| crystal | space group | system | theory | remark | result | experiment |
|---|---|---|---|---|---|---|
| K4P3 | Cmcm | - | HSE06 + spin-orbit coupling | - | ni at 300 K 2.2e+21 per cm³; ni at 600 K 2.2e+21 per cm³; ni at 900 K 2.1e+21 per cm³ | - |
| PdPtS2 (palladium platinum sulfide) | Pmna, No. 53 | evaluated at temperature T = 600 K | r2SCAN | - | frequency below which phonons contribute 50% of κL 58 cm^-1; frequency below which phonons contribute 90% of κL 118 cm^-1 | - |
| KCeMo2O8 (potassium cerium molybdenum oxide) | P-3m1, No. 164 | - | HSE06 | - | magnitude of the largest Ce magnetic moment within atomic spheres 0.94 μ_B | - |
| Pt-Au-Bi compound PtAuBi | F-43m, No. 216 | - | r2SCAN | - | volume per atom 22.6 A^3/atom | - |
| BaPtIrO6 (barium platinum iridium oxide) | P312, No. 149 | - | r2SCAN and HSE06 | signs depend on the cell's orientation | d14 -5.2 pC/N; d22 -3.1 pC/N | - |
| gold | R-3m, No. 166 | - | vdW-DF-C09 | - | volume per atom 17.1 A^3/atom | Au (Fm-3m): volume = 16.88 Å³/atom (293 K, diffraction) |
| orthorhombic triiron boride | Pnma, No. 62 | (210) surface | r2SCAN | - | surface energy 2.86 J m-2 | - |
| Sr-Ca-Au compound Sr2CaAu | Pnma, No. 62 | (010) surface, 20.6 Å thick | HSE06 | - | calculated band gap 0.00 eV | - |
| Rh2Sb (rhodium antimonide) | Pnma, No. 62 | neutral antisite antimony on the rhodium sublattice (site 2 of 2), supercell of 24 atoms | r2SCAN | - | mean outward displacement of first-shell atoms from the defect site 0.009 Å; maximum host-atom displacement Δr_max 0.567 Å | - |
| indium vanadate | I4_1/a, No. 88 | in the unit cell of ScVO4 | r2SCAN+D3(BJ) | - | frequency of the lowest Γ-point optical mode (negative values denote imaginary frequencies) 144.7 cm^-1; orientationally averaged electronic relative permittivity εr,∞ 5.368; directionally averaged long-wavelength refractive index 2.317; Δn (ne − no) -0.121 | - |
| In2SiTe | I-42d, No. 122 | - | r2SCAN+rVV10 and r2SCAN | - | maximum longitudinal piezoelectric coefficient e33* 0.19 C/m2; effective d33 along the optimum direction 3.3 pC/N; largest shear component of the piezoelectric strain tensor 6.0 pC/N; hydrostatic d coefficient magnitude 0.0 pC/N; largest longitudinal piezoelectric voltage constant 24.3 mV m/N; highest thickness coupling coefficient k_t² 0.3 % | - |
| SnGe2S6 | C2/c, No. 15 | - | r2SCAN+rVV10 | - | effective hole mass along a direction tilted 8° from the normal to the b–c plane 1.3 m_e; hole effective mass along the b axis 1.6 m_e; hole band mass in a direction inclined at 8° to [001] 3.7 m_e | - |